First-principles data

* AlInSe3 in Cc, #9: DFT (PBEsol) lowest zone-centre optic mode frequency (negative when imaginary) 44.71 1/cm
* CaO in P63/mmc, #194, under biaxial strain of +1.5% in the (0001) plane, other dimensions fixed: r2SCAN+D4 lowest zone-centre optic mode frequency (negative when imaginary) 176.1 1/cm, average electronic part of the relative permittivity 3.583, long-wavelength index of refraction (isotropic average) 1.893, optical birefringence (extraordinary minus ordinary) 0.021; vs measured: unstrained CaO (Fm-3m): refractive index = 1.837 (at 600 nm); unstrained CaO (NaCl type, Fm-3m): electronic permittivity = 3.28
* K2Sr2AsPO8 in Amm2, #38, at the lattice parameters of Sr2Ag2AsPO8: DFT (r2SCAN) lowest zone-centre optic mode frequency (negative when imaginary) -72.11 1/cm, average electronic part of the relative permittivity 2.723, long-wavelength index of refraction (isotropic average) 1.650
* Al4CuCoTa4 in Amm2, #38: PET-OMat-S (machine-learned potential) lowest zone-centre optic mode frequency (negative when imaginary) 81.81 1/cm
* wolframite-type TaGaO4, -2.4% equibiaxial strain in (001): hybrid DFT (HSE06) lowest zone-centre optic mode frequency (negative when imaginary) 119.1 1/cm
* RuNiSi in Pnma: DFT (PBEsol) lowest zone-centre optic mode frequency (negative when imaginary) 122.1 1/cm
* Ni4AuPdRh2Ge4 in I4mm, #107, +1.6% equibiaxial strain in (001): PET-OMAD-S (machine-learned potential) lowest zone-centre optic mode frequency (negative when imaginary) 64.84 1/cm
* PtRh2Zn in Cmmm: hybrid DFT (HSE06) lowest zone-centre optic mode frequency (negative when imaginary) 79.11 1/cm
* C11b PdTi2: HSE03 lowest zone-centre optic mode frequency (negative when imaginary) 149.1 1/cm
* ScGeSbTe4 in R3m, #160: r2SCAN+rVV10 lowest zone-centre optic mode frequency (negative when imaginary) 33.31 1/cm
* Rh4IrAl5 in P4/mmm: DFT (PBEsol) lowest zone-centre optic mode frequency (negative when imaginary) 71.92 1/cm, phonon-induced electrical resistivity parallel to the basal plane at 300 K 5.239 μΩ cm, phonon resistivity ρ_ph parallel to c at T = 300 K 5.633 μΩ cm, λ_e-ph 0.123, 300 K electron mean free path 54.12 nm
* Sc2AsSe in P4/mmm, #123: DFT-LDA lowest zone-centre optic mode frequency (negative when imaginary) 99.32 1/cm
* Zn2HgCaTe4 in I-4, #82: PET-OMat-S (machine-learned potential) lowest zone-centre optic mode frequency (negative when imaginary) 32.92 1/cm, average κ_L at 300 K 0.882 W m-1 K-1, κ_L (⊥ c, 300 K) 0.974 W m-1 K-1, phonon thermal conductivity along the c-axis at 300 K 0.698 W m-1 K-1, isotopically pure lattice thermal conductivity κ_pure at 300 K, averaged over x, y and z 0.887 W m-1 K-1
* PtRhWV in Pmmm, #47, +4.5% [100]/[001] shear strain: PET-OMat-S (machine-learned potential) lowest zone-centre optic mode frequency (negative when imaginary) 84.01 1/cm
* VW2TaP4 in C2, #5: SevenNet-0 (machine-learned potential) lowest zone-centre optic mode frequency (negative when imaginary) 62.30 1/cm
* Ge2Si3C2 in R3m, #160, at 6 GPa: DFT (r2SCAN) lowest zone-centre optic mode frequency (negative when imaginary) 51.74 1/cm
* YLa2O3 in P-3m1, #164: DFT (PBEsol) lowest zone-centre optic mode frequency (negative when imaginary) 106.9 1/cm
* Zn4CdSeTe4 in R3m, #160: DFT (r2SCAN) lowest zone-centre optic mode frequency (negative when imaginary) 26.41 1/cm
* Zn2ScY in P4/mmm, #123: hybrid DFT (HSE06) lowest zone-centre optic mode frequency (negative when imaginary) 122.2 1/cm
* Ag2InSb in P4/mmm, #123: DFT-LDA lowest zone-centre optic mode frequency (negative when imaginary) -56.69 1/cm
* In2AuPd in P4/mmm, #123, at 15 GPa: SevenNet-l3i5 (machine-learned potential) (remark: doubtful: it relaxed to a cell whose proportions differ from the given one's by over 8%) lowest zone-centre optic mode frequency (negative when imaginary) 60.73 1/cm
* Al2Ni3Ca in P6/mmm, #191, at 2 GPa: hybrid DFT (HSE06) lowest zone-centre optic mode frequency (negative when imaginary) -28.00 1/cm
* BiSCl in P21/m, #11: rVV10 lowest zone-centre optic mode frequency (negative when imaginary) 35.92 1/cm
* CuAcTeO6 in P312, #149, +1.2% [11-20]/[0001] shear strain: MACE-MPA-0 (machine-learned potential) lowest zone-centre optic mode frequency (negative when imaginary) 89.60 1/cm
* PbCd4S4Se in R3m, #160, at the lattice parameters of Cd4HgS4Se: hybrid DFT (HSE06) lowest zone-centre optic mode frequency (negative when imaginary) -26.74 1/cm
* BiAl2Ni3 in P-6m2, #187: DFT (PBEsol) lowest zone-centre optic mode frequency (negative when imaginary) 113.4 1/cm
* TaMo5 in Cmmm, +2% biaxial strain in the (001) plane: hybrid DFT (HSE06) lowest zone-centre optic mode frequency (negative when imaginary) 153.4 1/cm
* wurtzite-kesterite SnZnAg2S4: hybrid DFT (HSE06) lowest zone-centre optic mode frequency (negative when imaginary) 36.77 1/cm
* ZnTeO4 in P2/c, #13, at 12 GPa: hybrid DFT (HSE06) lowest zone-centre optic mode frequency (negative when imaginary) 139.5 1/cm
* ScBiS2 in C2/c, -2.4% uniaxial strain along [010]: DFT-LDA lowest zone-centre optic mode frequency (negative when imaginary) 42.14 1/cm
* ZnReO3 in R-3: DFT (PBEsol) lowest zone-centre optic mode frequency (negative when imaginary) 157.2 1/cm
* BaPdSiGe2 in I4mm: PET-OMat-S (machine-learned potential) lowest zone-centre optic mode frequency (negative when imaginary) 98.81 1/cm